DFT results

compound & symmetry & case & method & result & expt. \\
\hline
fcc Pt & - & - & DFT (PBEsol) & mean linear thermal expansion coefficient at 300 K 8.269 10⁻⁶/K; mean Grüneisen parameter at 300 K 2.571; heat capacity at constant pressure at 300 K 25.79 J/(mol K); entropy at 298.15 K 40.68 J/(mol K) & linear thermal expansion coefficient 9 10⁻⁶/K (at STP), Grüneisen parameter 2.54 (derived from expansion, compressibility and heat capacity), heat capacity 26.1 J/(mol K) (fcc, 293 K), standard entropy 41.6 J/(mol K) (298.15 K, evaluated compilation) \\
Pd2ZrIn & Fm-3m & - & PBEsol, harmonic & ratio of the lowest phonon gap's upper edge to its lower (1 if there is no gap) by PBEsol 1; zero-point energy by PBEsol 21.5 meV per atom; vibrational entropy at 298 K by PBEsol 169.2 J/(mol K); harmonic heat capacity at 298 K by PBEsol 96.8 J/(mol K) & - \\
B2 CaHg & - & - & DFT (LDA) & mean linear thermal expansion coefficient at 300 K 18.82 10⁻⁶/K; mean Grüneisen parameter at 300 K 1.683; heat capacity at constant pressure at 300 K 50.70 J/(mol K); entropy at 298.15 K 93.66 J/(mol K) & - \\
ordered Hg$_{0.5}$Zn$_{0.5}$S & R3m & - & PET-OMAD-S (machine-learned potential) & lowest optical phonon at the zone centre (negative if imaginary) 39.95 cm⁻¹; mean linear thermal expansion coefficient at 300 K 5.497 10⁻⁶/K; mean Grüneisen parameter at 300 K 0.619; heat capacity at constant pressure at 300 K 46.28 J/(mol K); entropy at 298.15 K 73.12 J/(mol K) & - \\
AlNi & R$\bar{3}$m & - & DFT (PBEsol) & lowest optical phonon at the zone centre (negative if imaginary) 199.5 cm⁻¹; mean linear thermal expansion coefficient at 300 K 12.45 10⁻⁶/K; thermal expansion coefficient across the c axis at 300 K 14.54 10⁻⁶/K; thermal expansion coefficient along the c axis at 300 K 8.259 10⁻⁶/K; mean Grüneisen parameter at 300 K 1.872; heat capacity at constant pressure at 300 K 46.08 J/(mol K) & AlNi (B2 (CsCl type), Pm-3m): linear thermal expansion coefficient 15.1 10⁻⁶/K; AlNi (Pm-3m): linear thermal expansion coefficient 14.8 10⁻⁶/K (mean up to 800 C), heat capacity 45.9 J/(mol K) (300 K) \\
LaPtCu & P6$_{3}$/mmc & - & r2SCAN, harmonic & ratio of the lowest phonon gap's upper edge to its lower (1 if there is no gap) by r2SCAN 1.28; zero-point energy by r2SCAN 19.1 meV per atom; vibrational entropy at 298 K by r2SCAN 137.4 J/(mol K) & - \\
zinc-blende GaAs & F-43m & at 4 GPa & DFT (PBEsol) & mean linear thermal expansion coefficient at 300 K 3.939 10⁻⁶/K; mean Grüneisen parameter at 300 K 0.583; heat capacity at constant pressure at 300 K 46.16 J/(mol K); entropy at 298.15 K 64.62 J/(mol K) & GaAs (F-43m) at ambient pressure: linear thermal expansion coefficient 5.7 10⁻⁶/K (rounded guide value), Grüneisen parameter 0.72 (298 K), standard entropy 64.2 J/(mol K) (298 K); GaAs (zincblende, F-43m) at ambient pressure: heat capacity 50.6 J/(mol K) (300 K) \\
ErAu$_{4}$ & I4/m & - & PBEsol, harmonic, at constant volume & harmonic heat capacity at 298 K by PBEsol 122.5 J/(mol K) & - \\
KNaSO$_{4}$ & P3 & - & a learned potential, harmonic, at constant volume, on a structure that the potential relaxed and DFT didn't & harmonic heat capacity at 298 K by a learned potential 123.2 J/(mol K) & - \\
chalcopyrite LiGaSe$_{2}$ & - & - & PET-OMAD-S (machine-learned potential) & lowest optical phonon at the zone centre (negative if imaginary) 67.58 cm⁻¹; mean linear thermal expansion coefficient at 300 K 10.34 10⁻⁶/K; mean Grüneisen parameter at 300 K 0.704; heat capacity at constant pressure at 300 K 91.76 J/(mol K); entropy at 298.15 K 132.36 J/(mol K) & LiGaSe2 (Pna21): heat capacity 96.2 J/(mol K) (295 K, calorimetry) \\
Ra$_{2}$SrMoO$_{6}$ & I4/m & - & r2SCAN, harmonic, at constant volume & harmonic heat capacity at 298 K by r2SCAN 209 J/(mol K) & - \\
Hf$_{3}$Ni$_{3}$Sb$_{4}$ & I$\bar{4}$3d & element: Sb & a learned potential, harmonic, at constant volume, on a structure that the potential relaxed and DFT didn't & harmonic heat capacity at 298 K by a learned potential 236 J/(mol K) & - \\
LiBeSb & P6$_{3}$mc & - & a learned potential, harmonic, on a structure that the potential relaxed and DFT didn't & ratio of the lowest phonon gap's upper edge to its lower (1 if there is no gap) by a learned potential 1.46; zero-point energy by a learned potential 51.0 meV per atom; vibrational entropy at 298 K by a learned potential 72.6 J/(mol K) & - \\
Heusler LuPd2In & Fm-3m & - & PET-OMAD-S (machine-learned potential) & lowest optical phonon at the zone centre (negative if imaginary) 81.74 cm⁻¹; mean linear thermal expansion coefficient at 300 K 16.60 10⁻⁶/K; mean Grüneisen parameter at 300 K 2.558; heat capacity at constant pressure at 300 K 101.44 J/(mol K); entropy at 298.15 K 181.04 J/(mol K) & - \\
Fe4ZnB4 & Immm & - & PBEsol, quasi-harmonic to first order, at constant pressure, with the electrons' part, if any & heat capacity at constant pressure at 300 K by PBEsol 172.8 J/(mol K) & - \\
LuRu$_{2}$Sn & Fm$\bar{3}$m & - & DFT (PBEsol) & mean linear thermal expansion coefficient at 300 K 8.470 10⁻⁶/K; mean Grüneisen parameter at 300 K 1.843; heat capacity at constant pressure at 300 K 99.72 J/(mol K); entropy at 298.15 K 146.80 J/(mol K) & - \\
La$_{2}$O$_{2}$Se & P$\bar{3}$m1 & - & PET-OMAD-S (machine-learned potential) & mean linear thermal expansion coefficient at 300 K 11.35 10⁻⁶/K; mean Grüneisen parameter at 300 K 1.436; heat capacity at constant pressure at 300 K 115.90 J/(mol K); entropy at 298.15 K 159.10 J/(mol K) & - \\
Al$_{3}$PSb$_{2}$ & Imm2 & - & PET-OMAD-S (machine-learned potential) & lowest optical phonon at the zone centre (negative if imaginary) 63.22 cm⁻¹; mean linear thermal expansion coefficient at 300 K 3.714 10⁻⁶/K; mean Grüneisen parameter at 300 K 0.464; heat capacity at constant pressure at 300 K 133.32 J/(mol K); entropy at 298.15 K 177.72 J/(mol K) & - \\
rock-salt TiN & Fm$\bar{3}$m & at p = 5 GPa & DFT (PBEsol) & mean linear thermal expansion coefficient at 300 K 6.053 10⁻⁶/K; mean Grüneisen parameter at 300 K 1.778; heat capacity at constant pressure at 300 K 36.70 J/(mol K); entropy at 298.15 K 28.78 J/(mol K) & TiN (Fm-3m) at ambient pressure: linear thermal expansion coefficient 9.4 10⁻⁶/K (mean coefficient), heat capacity 37.22 J/(mol K) (300 K), standard entropy 30.235 J/(mol K) (single crystal, 298.15 K) \\
Zr$_{3}$C$_{2}$ & C2/c & - & PBEsol, quasi-harmonic to first order, at constant pressure, with the electrons' part, if any & heat capacity at constant pressure at 300 K by PBEsol 101.0 J/(mol K) & - \\
Ba$_{2}$PbBrCl$_{5}$ & Cm & - & a learned potential, harmonic, at constant volume, on a structure that the potential relaxed and DFT didn't & harmonic heat capacity at 298 K by a learned potential 217.8 J/(mol K) & - \\
HfTaC2 & P4/mmm & - & DFT (PBEsol) & mean linear thermal expansion coefficient at 300 K 5.365 10⁻⁶/K; mean Grüneisen parameter at 300 K 1.799; heat capacity at constant pressure at 300 K 75.20 J/(mol K); entropy at 298.15 K 79.28 J/(mol K) & HfTaC2 (alloy, Fm-3m): linear thermal expansion coefficient 7.41 10⁻⁶/K (95.7% dense, 298 to 2273 K) \\
MoSi$_{2}$O$_{5}$(AsO$_{4}$) & Ccc2 & - & a learned potential, harmonic, on a structure that the potential relaxed and DFT didn't & ratio of the lowest phonon gap's upper edge to its lower (1 if there is no gap) by a learned potential 1.02; zero-point energy by a learned potential 92.2 meV per atom; vibrational entropy at 298 K by a learned potential 212 J/(mol K) & - \\
anti-CdCl2-type Cs$_{2}$O & - & at p = 3 GPa & DFT (PBEsol) & lowest optical phonon at the zone centre (negative if imaginary) 62.94 cm⁻¹; mean linear thermal expansion coefficient at 300 K 19.05 10⁻⁶/K; thermal expansion coefficient across the c axis at 300 K 41.77 10⁻⁶/K; thermal expansion coefficient along the c axis at 300 K -26.39 10⁻⁶/K; mean Grüneisen parameter at 300 K 1.230; heat capacity at constant pressure at 300 K 73.23 J/(mol K) & Cs2O (R-3m) at ambient pressure: heat capacity 76 J/(mol K) (298 K) \\
rock-salt NaCl & Fm$\bar{3}$m & - & DFT (LDA) & mean linear thermal expansion coefficient at 300 K 32.64 10⁻⁶/K; mean Grüneisen parameter at 300 K 1.639; heat capacity at constant pressure at 300 K 49.72 J/(mol K); entropy at 298.15 K 68.12 J/(mol K) & linear thermal expansion coefficient 40 10⁻⁶/K (300 K), Grüneisen parameter 1.63 (298 K, thermal expansion), heat capacity 51.4 J/(mol K) (rock salt, 291 K), standard entropy 72.38 J/(mol K) (298 K) \\
TaW$_{2}$Ti & Pmmm & - & PET-OMAD-S (machine-learned potential) & lowest optical phonon at the zone centre (negative if imaginary) 114.3 cm⁻¹; mean linear thermal expansion coefficient at 300 K 7.021 10⁻⁶/K; mean Grüneisen parameter at 300 K 1.776; heat capacity at constant pressure at 300 K 96.04 J/(mol K); entropy at 298.15 K 141.32 J/(mol K) & - \\
anatase (TiO$_{2}$) & - & - & PBEsol, quasi-harmonic to first order, at constant pressure, with the electrons' part, if any & heat capacity at constant pressure at 300 K by PBEsol 56.7 J/(mol K) & heat capacity 55.52 J/(mol K) (anatase, 298 K) \\
MgAl2S4 & I-4 & - & r2SCAN, quasi-harmonic to first order, at constant pressure & heat capacity at constant pressure at 300 K by r2SCAN 148.4 J/(mol K) & - \\
CaMgOsH$_{6}$ & F$\bar{4}$3m & element: H & PET-MAD, harmonic (on a structure that the potential relaxed and DFT didn't) & ratio of the lowest phonon gap's upper edge to its lower (1 if there is no gap) by a learned potential 1.07; zero-point energy by a learned potential 147.0 meV per atom; vibrational entropy at 298 K by a learned potential 123.3 J/(mol K); harmonic heat capacity at 298 K by a learned potential 113.4 J/(mol K); mean frequency of H's vibrations by a learned potential 1098 cm⁻¹; root-mean-square displacement of H along one axis at 298 K by a learned potential 0.173 Å & - \\
Li$_{2}$PdIn & F$\bar{4}$3m & - & PET-OMAD-S (machine-learned potential) & lowest optical phonon at the zone centre (negative if imaginary) 142.7 cm⁻¹; mean linear thermal expansion coefficient at 300 K 18.88 10⁻⁶/K; mean Grüneisen parameter at 300 K 1.552; heat capacity at constant pressure at 300 K 92.28 J/(mol K); entropy at 298.15 K 125.52 J/(mol K) & - \\
Ta2AuBe2 & P4/mbm & - & PBEsol, quasi-harmonic to first order, at constant pressure, with the electrons' part, if any & heat capacity at constant pressure at 300 K by PBEsol 104.0 J/(mol K) & - \\
CaIrSi3 & I4mm & - & PBEsol, quasi-harmonic to first order, at constant pressure & heat capacity at constant pressure at 300 K by PBEsol 114.5 J/(mol K) & - \\